Simulation summary

Task: estimate the PBEsol result for hexagonal Ti$_3$Pt (#194).
Answer: lowest optical phonon at the zone centre (negative if imaginary) -90.54 cm⁻¹

Task: estimate the r²SCAN result for α′-gallium sesquisulfide (#9).
Answer: Frohlich mass (hole) 1.9 m_e and Frohlich mass (electron) 0.29 m_e

Q: What does r²SCAN give for EuPt2Si2 (I4/mmm)?
A: The field gradient Vzz (Eu) is -3.87 ×10²¹ V/m², the field gradient's asymmetry (Eu) is 0.00, the quadrupole coupling size (Eu) is 84.6 MHz, the highest NQR line (Eu) is 25.4 MHz, the field gradient Vzz (Si) is 1.11 ×10²¹ V/m² and the field gradient's asymmetry (Si) is 0.00.

Q: What does r2SCAN+rVV10 give for the 99Ru Mössbauer parameters of trigonal Li$_2$RuBr$_6$ (#162)?
A: The isomer shift against Ru metal (Ru) is -0.48 mm/s, the quadrupole coupling (Ru) is 1.55 mm/s, the field gradient Vzz (Ru) is 20.0 ×10²¹ V/m² and the field gradient's asymmetry (Ru) is 0.02.

Q: What does HSE06 give for orthorhombic Ge$_4$SeTe$_3$ (#65)?
A: The theoretical band gap is 0.34 eV.

Task: estimate the r²SCAN result for Zn2PbAs2 (P-3m1).
Answer: states at the Fermi level per eV per atom of its element (Zn 3d) 0.002, states at the Fermi level per eV per atom of its element (Pb 6s) 0.013, states at the Fermi level per eV per atom of its element (Pb 6p) 0.10, states at the Fermi level per eV per atom of its element (As 4s) 0.004 and states at the Fermi level per eV per atom of its element (As 4p) 0.033

Task: estimate the r²SCAN result for cubic Ba$_2$CmReO$_6$ (#225).
Answer: states at the Fermi level per eV per atom of its element (Ba 5d) 0.089, states at the Fermi level per eV per atom of its element (Cm 6d) 0.052, states at the Fermi level per eV per atom of its element (Cm 5f) 0.13, states at the Fermi level per eV per atom of its element (Re 5d) 2.21 and states at the Fermi level per eV per atom of its element (O 2p) 0.20

Q: What does HSE06 give for SiGe4C (P3m1) (at 1.5 GPa)?
A: The lowest optical phonon at the zone centre (negative if imaginary) is 67.45 cm⁻¹.

Q: What does r²SCAN give for tetragonal CaLa$_2$MgCo (#123)?
A: The permittivity at 633 nm (ε1) is -4.6 and the permittivity at 633 nm (ε2) is 13.

Task: estimate the PBEsol result for monoclinic Hf$_2$TiIrO$_8$ (#12).
Answer: magnetic moment 0.08 μB per atom

Task: estimate the mBEEF result for tetragonal YPtPO (#129) (fixed LaPtPO cell).
Answer: density of states within about 0.2 eV of the Fermi level 0.313 states/eV per atom

Task: estimate the HSE06 result for N on O's site next to interstitial H in Si2N2O (Cmc21).
Answer: binding energy (positive if they attract) (N_O(0) + H_i(+1) → N_O–H_i(+1)) 0.79 eV, binding energy (positive if they attract) (N_O(-1) + H_i(+1) → N_O–H_i(0)) 2.89 eV and binding energy (positive if they attract) (N_O(-1) + H_i(-1) → N_O–H_i(-2)) -0.52 eV

In the lab, CuNbO3 (C2/m) shows a band gap of 2.0 eV.
Task: estimate the HSE06 result for rhombohedral CuNbO$_3$ (#148).
Answer: theoretical band gap 2.41 eV

Q: What does r2SCAN+U+rVV10 give for trigonal Cs$_3$LiCr$_2$Br$_9$ (#164)?
A: The energy above hull is 42 meV/atom and the density is 4.59 g/cm³.

Q: What does r2SCAN with HSE06 band edges give for Bi$_{i}$ in orthorhombic BiB$_3$O$_6$ (BiBO) (#29) (under the most favorable growth conditions for the defect)?
A: The formation energy with Fermi level at valence band top (charge +5) is -2.27 eV, the formation energy with Fermi level at valence band top (charge +3) is -0.74 eV, the formation energy with Fermi level at valence band top (charge +2) is 2.69 eV, the formation energy with Fermi level at valence band top (charge +1) is 5.49 eV, the formation energy with Fermi level at valence band top (charge 0) is 9.98 eV and the formation energy with Fermi level at valence band top (charge -1) is 15.17 eV.

Q: What does r2SCAN+rVV10 with HSE06 band edges give for MgAs$_4$(100) (P4$_1$2$_1$2) contacted by Ti$_2$N(210) (P4$_2$/mnm) (remark: this method failed a lab check: a barrier's change between two metals on one substrate)?
A: The electron barrier is 0.617 eV and the hole barrier is 0.786 eV.

Task: estimate the r2SCAN+rVV10 result for the (100) facet of tetragonal AgIn$_2$AsTe$_2$ (#119) (outermost layer AgIn$_2$AsTe$_2$, subsurface AgIn$_2$AsTe$_2$, from the bulk band edges).
Answer: surface electron affinity 4.81 eV

Q: What does r²SCAN give for the (010) facet of monoclinic Ba$_8$RhPtAu$_2$ (#10) (outermost layer Ba$_2$Au, subsurface Ba$_2$Rh)?
A: The work function is 2.42 eV.

Task: estimate the r²SCAN result for monoclinic Li$_4$TlSbO$_6$ (#5).
Answer: electron effective mass 0.48 electron masses

Task: estimate the r²SCAN result for hexagonal CaYNi$_4$Sn$_2$ (#187).
Answer: states at the Fermi level per eV per atom of its element (Ca 3d) 0.25, states at the Fermi level per eV per atom of its element (Y 4d) 0.51, states at the Fermi level per eV per atom of its element (Ni 3d) 0.56, states at the Fermi level per eV per atom of its element (Sn 5s) 0.022 and states at the Fermi level per eV per atom of its element (Sn 5p) 0.58

Q: What does rMS-RPBEl give for rhombohedral NaSnAs (#160) (remark: doubtful: the cell isn't fully relaxed)?
A: The formation energy is -0.34 eV per atom.

Task: estimate the HSE06 result for monoclinic Sn$_2$S$_3$ (tin sesquisulfide) (#11).
Answer: electronic permittivity 9.23, refractive index 3.04, birefringence 0.381, reflectance below the gap 0.255 and electronic polarisability 21.2 Å³ per formula unit

Q: What does r²SCAN give for orthorhombic BaHf$_5$Sn$_3$ (#47)?
A: The volume is 25.2 Å³ per atom.

Q: What does r²SCAN give for monoclinic AgPd$_2$AuO$_4$ (#10)?
A: The interband ε2 (0.5 eV) is 3.2, the interband ε2 (0.75 eV) is 12, the interband ε2 (1 eV) is 8.7, the interband ε2 (1.25 eV) is 7.9, the interband ε2 (1.5 eV) is 12 and the interband ε2 (2 eV) is 14.

Task: estimate the r²SCAN result for rhombohedral Ca$_2$NiGa (#160).
Answer: highest phonon energy 30 meV

Q: What does HSE06 give for Pb4GeSn3 (Cmm2)?
A: The volume is 36.6 Å³ per atom.

Task: estimate the r²SCAN result for hexagonal close-packed titanium (uniaxially strained by -1% along [11$\bar{2}$0]).
Answer: lowest optical phonon at the zone centre (negative if imaginary) 144.9 cm⁻¹

Q: What does r2SCAN+U give for triclinic CuCoV$_4$O$_{12}$ (#1)?
A: The electron mass (at 5° from b) is 9.4 m_e and the electron mass (at 9° from a) is 20 m_e.

Task: estimate the mBEEF result for Pb3S2Cl2 (C2/m).
Answer: volume 32.4 Å³ per atom

Q: What does r2SCAN+U give for ZnFe2O4 (Imma)?
A: The free path beyond which half of the heat is carried at 300 K by the Boltzmann equation in r2SCAN+U is 116.5 nm, the share of the heat-carrying phonons' scattering that is by four-phonon collisions at 300 K by the Boltzmann equation in r2SCAN+U is 6.3 % and the share of the lattice thermal conductivity in r2SCAN+U at 300 K that is left in grains of 50 nm is 39.4 %.

Task: estimate the r²SCAN result for monoclinic K$_2$Na$_3$AuO$_4$ (#12).
Answer: lattice constant a 5.763 Å, lattice constant b 10.56 Å and lattice constant c 5.893 Å

Q: What does HSE06 give for cubic Mg$_2$Sc$_6$O (#225)?
A: The density of states within about 0.4 eV of the Fermi level is 0.696 states/eV per atom.